Computed values

* Hg3SiS2F6 (P-3m1): r2SCAN and r2SCAN+rVV10 (remark: has imaginary modes) clamped-ion dielectric permittivity ε(∞) 3.81, refr. index 1.95, birefringence 0.327, below-gap reflectance 0.104, high-frequency polarizability α_∞ 23.5 Å³ per formula unit, highest polar LO phonon frequency 763 cm^-1
* KDy(SO4)2·H2O (P21/c): r2SCAN shifted to the HSE06 gap (remark: 4f levels left out) direct absorption onset at α = 1 μm⁻¹ 7.82 eV, theoretical absorption edge offset above E_g 0.21 eV, direct absorption onset at α = 10 μm⁻¹ 8.60 eV, α_dir(589 nm) 0.00 per μm, theoretical maximum power conversion efficiency of a 0.5 μm thick solar cell from direct absorption 0.0 %
* Pt6AuZn (#123): DFT (r2SCAN) real part of the dielectric function at 633 nm -16, ε″(633 nm) 21
* Sc2ZrIr2 (P-3m1): DFT (r2SCAN) per-atom electron population of the occupied Sc(3d) states 1.8, centre of gravity of the occupied Sc 3d states with respect to the Fermi energy -2.02 eV, per-atom electron population of the occupied Zr(4d) states 3.0, centre of gravity of the occupied Zr 4d states with respect to the Fermi energy -2.82 eV, per-atom electron population of the occupied Ir(5d) states 8.1, centre of gravity of the occupied Ir 5d states with respect to the Fermi energy -2.97 eV
* belovite-type NaSr3Gd(PO4)3F, at 300 kelvin: DFT (r2SCAN) third-order force as a percentage of the second-order force for classical thermal displacements 14, % of heat-carrying phonon scattering from 4ph processes 13, percentage of lattice thermal conductivity from wave-like tunnelling 31
* ordered Y3PTe0.5Se1.5 (#12), (100) surface, terminated by Se over P and, on the other side, terminated by Y over TeSe: DFT (r2SCAN) averaged surface energy E_surf 0.54 J m⁻², azimuthally averaged mean surface stress (tensile > 0) 1.7 N/m
* PrVGe3 (#194), (10-11) surface, terminated by 2 Ge over V: DFT (r2SCAN) work function φ 4.72 eV
* ZrSe2 (#160): GFN1-xTB (tight binding) (remark: doubtful: it relaxed to a cell whose proportions differ from the given one's by over 8%) atomic volume 23.8 Å³/atom
* Ba4Nd2Cd3Se10 (#36): r2SCAN+rVV10 formation energy per atom -1.84 eV atom⁻¹
* SnTe2 (#61): r2SCAN+rVV10 ρ × λ (worst axis) 121 ×10⁻¹⁶ Ω m²
* Cs2ReIBr5 (#107): r2SCAN+rVV10 per-atom electron population of the occupied Cs(5p) states 6.0, Cs 5p-band center vs. VBM (occupied states) -7.11 eV, per-atom electron population of the occupied Re(5d) states 5.2, Re 5d-band center vs. VBM (occupied states) -2.65 eV, per-atom electron population of the occupied I(5p) states 5.3, I 5p-band center vs. VBM (occupied states) -1.44 eV
* Sc4Ni2Rh (#166): DFT (r2SCAN) real part of the dielectric function at 633 nm -1.3, ε″(633 nm) 12
* Bi2O3 (#167): DFT (PBEsol) (remark: without LO-TO splitting) highest phonon wavenumber at q = 0 (without LO–TO splitting) 510 cm^-1
* BaCuAs2 (Fmm2): DFT (r2SCAN) D(E_F) 0.68 per eV per atom
* fcc Al: DFT (PBEsol) orientation-averaged shear modulus G 33.1 GPa, isotropic Young's modulus 87.7 GPa, ν (polycrystalline) 0.324, elastic tensor component C11 121 GPa, elastic tensor component C12 64.5 GPa, elastic tensor component C13 64.5 GPa; vs measured: shear modulus = 25 GPa (fcc, 298 K), Young's modulus = 70 GPa (thin rod), Poisson's ratio = 0.33 (cast), C11 = 106.75 GPa (single crystal, 298 K), C12 = 61 GPa (face-centred cubic, literature experiment)
* PtNi2Ge4 (#166), (10-11) surface, 9.8 Å thick: DFT (LDA) N(E) within ~0.2 eV of E_F 0.442 states/eV per atom
* ordered BaSe0.25S0.75 (#65): r2SCAN+rVV10 rms displacement of Ba along the a axis at 298 K 0.100 Å, rms displacement of Ba along the b axis at 298 K 0.100 Å, rms displacement of Ba along c at 298 K 0.100 Å, rms displacement of Se along the a axis at 298 K 0.102 Å, rms displacement of Se along the b axis at 298 K 0.102 Å, rms displacement of Se along c at 298 K 0.103 Å
* InSiO3 (#162): HLE16 hole effective mass (harmonic mean over directions) 1.253 m₀
* CuZn2GaS4 (#17): DFT (r2SCAN) ρ_calc 4.27 g/cc, decomposition energy ΔE_d (compound minus competing phases) 4 meV/atom, E_coh 3.52 eV atom⁻¹
* BaAgZnSn2 (#119): DFT (r2SCAN) V_zz at the Zn nucleus -2.23 ×10²¹ V/m², EFG asymmetry parameter η at the Zn site 0.00, absolute value of the nuclear quadrupole coupling constant of zinc 6.58 MHz, highest zero-field quadrupole resonance frequency of the Zn nuclei 1.97 MHz, V_zz at the Sn nucleus 8.76 ×10²¹ V/m², EFG asymmetry parameter η at the Sn site 0.47
* In2Bi (#63): r2SCAN+rVV10 lightness in the CIE L*a*b* color space 90, CIELAB red-green coordinate a* 0.00, b* (CIELAB color) -3, CIELAB chroma C* 3
* K3CmSi2O7 (P63/mmc): DFT (r2SCAN) hole effective mass in the ab plane 7.3 m₀, hole effective mass along the c axis 5.2 m₀
* CaRuSi3 (#107): DFT (r2SCAN) V_zz at the Ca nucleus 1.32 ×10²¹ V/m², EFG asymmetry parameter η at the Ca site 0.00, absolute value of the nuclear quadrupole coupling constant of calcium 1.30 MHz, highest zero-field quadrupole resonance frequency of the Ca nuclei 0.279 MHz, V_zz at the Ru nucleus -3.56 ×10²¹ V/m², EFG asymmetry parameter η at the Ru site 0.00
* HfS2 (P21/m), at 300 K: DFT (r2SCAN) phonon thermal conductivity (κ_ph) 9.1 W/(m·K), lattice thermal conductivity κ_pure of isotopically pure material 9.2 W/(m·K), polycrystalline lattice thermal conductivity (100 nm grain size) 5.2 W/(m·K), lattice thermal diffusivity 4.9 mm²/s, constant-volume heat capacity 1.86 MJ/(m³ K), heat-capacity-weighted phonon–phonon linewidth in per cent of frequency 1.2